UIr2Si2 (space group I4/mmm, tetragonal); r2SCAN; shear modulus 120 GPa; Young's modulus 296 GPa
CdVF6 (space group P-1, triclinic); r2SCAN+U; paramagnetic Curie temperature θp 1.6 K
Ca3Al2O6 (space group I4/mmm, tetragonal); a hybrid's calculation of manganese's light (HSE06 ΔSCF on r2SCAN+U's structure, scaled to measurement); Mn²⁺ emission energy 1.596 eV
BaAl4O7 (space group Pnma, orthorhombic), (100) face, terminated by 2 O over BaAl2O; r2SCAN; energy of occupied surface states above the valence band maximum 2.03 eV; mean tensile surface stress (τ11 + τ22)/2 -1.7 N/m
C11H24Cl6Ga2Te2 (space group P-1, triclinic); PET-OMat-S+D3(BJ) (machine-learned potential); volume 12.9 Å³/atom
Cs2NaTlF6 (space group Fm-3m, cubic); HSE06; calculated bandgap 5.66 eV
K5SrNbP4 (space group Cc); HSE06; calculated smallest direct gap 2.01 eV; calculated fundamental gap including spin–orbit effects 1.96 eV
Sr2Pd2Sn (space group Fdd2); r2SCAN; mean Bader basin volume V_Bader of Sr 20.5 Å³; mean Bader basin volume V_Bader of Pd 28.2 Å³; mean Bader basin volume V_Bader of Sn 32.3 Å³
Ta2ReS2Se4 (space group P3m1, trigonal); vdW-DF-cx; volume 21.0 Å³/atom
glassy Ge45Te39Sb16; r2SCAN with HSE06's shift (remark: a learned potential made the glass; this method failed a lab check: Tauc gap, between like materials); calculated Tauc gap 0.321 eV
AsTeSe4 (space group C2/m, monoclinic), (001) face; r2SCAN+rVV10; γ_surf 0.25 J/m2
Pd2Te3 (space group R-3c, rhombohedral); HSE06; calculated fundamental gap including spin–orbit effects 0.00 eV
Sr2IrRhZn4 (space group Amm2); PBEsol; volume 20.7 Å³/atom
(NbxBi1−x)2O5 (x = 0.625) (space group C2/c, monoclinic), random alloy; r2SCAN; mixing energy 1.5 meV/atom; symmetric Margules parameter W 0.022 eV per shared site; ρ_calc 6.65 g cm⁻³; V/V_Vegard − 1 0.0 %
K6IBr5 (space group C2/m, monoclinic); HSE06; calculated bandgap 5.34 eV
F-43m CdSe(110) on Fm-3m SnTe(100), fit 2; r2SCAN+rVV10 with HSE06 band edges; VBM of CdSe relative to SnTe -1.37 eV; CBM of CdSe relative to SnTe -0.235 eV
Cs3Sc3NpSe8 (space group R-3m, rhombohedral); r2SCAN+rVV10; mh* (ab plane) 2.6 m_e; effective mass of holes in the c direction 36 m_e
ZnGa4Al7 (space group P-3m1); r2SCAN; hyperbolic bandwidth 0.00 eV; mean interband ε″ (800–2500 nm) 79
HfFe6Zn6 (space group Immm); r2SCAN; μ_Hf -0.49 μ_B
BaLaBi2S6 (space group P2_1/c, monoclinic), (011) face, terminated by S over S; r2SCAN+rVV10; γ_surf 0.68 J/m2
HfZrTi2Si8 (space group Pmm2, orthorhombic), Nb substituting for Zr, 1/4 substitution; r2SCAN; lattice constant a 3.591 Å; lattice parameter b 3.612 Å; lattice parameter c 14.05 Å; average distance from the dopant site to its 10 nearest neighbors 2.750 Å; per-atom volume change ΔV/V0 -0.797 %
Ga2Al4AsBi5 (space group P3m1), on the lattice of Ga2Al4AsSb5; r2SCAN; elastic stiffness coefficient c44 24.37 GPa; Poisson's ratio (Hill) 0.318; polycrystalline longitudinal elastic wave velocity vl 3.911 km s⁻¹; transverse elastic wave velocity in the polycrystal 2.022 km s⁻¹; Debye characteristic temperature from elastic data 221.5 K
KZnAs (space group P6_3/mmc, hexagonal); evGW0 from r2SCAN; smallest direct gap from eigenvalue self-consistent GW0 1.55 eV
Mn4Rh8Ga3Ge (space group R-3m, rhombohedral); r2SCAN; Drude plasma frequency 3.86 eV; root-mean-square Fermi velocity 5.82 ×10⁵ m/s; figure of merit ρ0λ 20.5 ×10⁻¹⁶ Ω m²; lowest free-carrier plasma energy 3.86 eV; Drude plasma energy (maximum over directions) 3.88 eV; figure of merit ρλ along the optimal transport axis 20.1 ×10⁻¹⁶ Ω m²